Within r2SCAN, LiGaO$_2$ (lithium gallate) in I-42d is found to have a lowest optical phonon at the zone centre (negative if imaginary) of 212.3 cm⁻¹, a mean electronic relative permittivity of 3.129, a long-wavelength refractive index (mean over directions) of 1.769 and a birefringence (extraordinary less ordinary index) of 0.045. Experimentally, LiGaO2 (Pna21) has an electronic permittivity of 2.93 (along b, by spectroscopic ellipsometry) and a refractive index of 1.7835 (single crystal, at 470 nm, middle principal value).
PrNiIn$_4$ in Cmcm was studied in r2SCAN, where its plasma frequency equals 4.08 eV, its rms Fermi velocity equals 6.22 ×10⁵ m/s, its resistivity times mean free path equals 20.1 ×10⁻¹⁶ Ω m², its lowest plasma frequency equals 3.10 eV, its highest plasma frequency equals 4.74 eV and its resistivity times mean free path along best axis equals 15.6 ×10⁻¹⁶ Ω m².
Within HSE06, the (10-11) surface plane of Cu$_6$Zn$_3$As$_4$S$_{12}$ in R3 (top layer Zn, then As (out of AsS), S (out of ZnS) and AsS, from the bulk band edges) is found to have a surface ionization energy of 5.02 eV.
Within r2SCAN, SrNiPN in P4/nmm is found to have a colour CIELAB (L*) of 54, a colour CIELAB (a*) of -5, a colour CIELAB (b*) of -6 and a colour CIELAB (C*) of 8.
Within r2SCAN, the (010) surface plane of Ni$_5$Si in Cmmm is found to have a surface energy of 2.40 J/m2.
Within r2SCAN, Cs2Pt(CN)4Br2 in C2/c is found to have a mean Bader charge (Cs) of 0.91 e, a mean Bader charge (Pt) of 0.92 e, a mean Bader charge (C) of 0.87 e, a mean Bader charge (N) of -1.39 e and a mean Bader charge (Br) of -0.33 e.
Within r2SCAN, Bi substituting for Sb in Ca5Sb3 in P63/mcm (1 in 12) is found to have a lattice constant a of 9.067 Å, a lattice constant c of 6.999 Å, a mean distance from the doped site to its 11 nearest neighbours of 3.489 Å and a change in volume per atom of 0.456 %.
Within r2SCAN, CuAu-I-type MnPd (at 600 K) is found to have a median free path (heat carriers) of 6.6 nm, a median speed (heat carriers) of 2.3 km/s and a median lifetime (heat carriers) of 3.1 ps.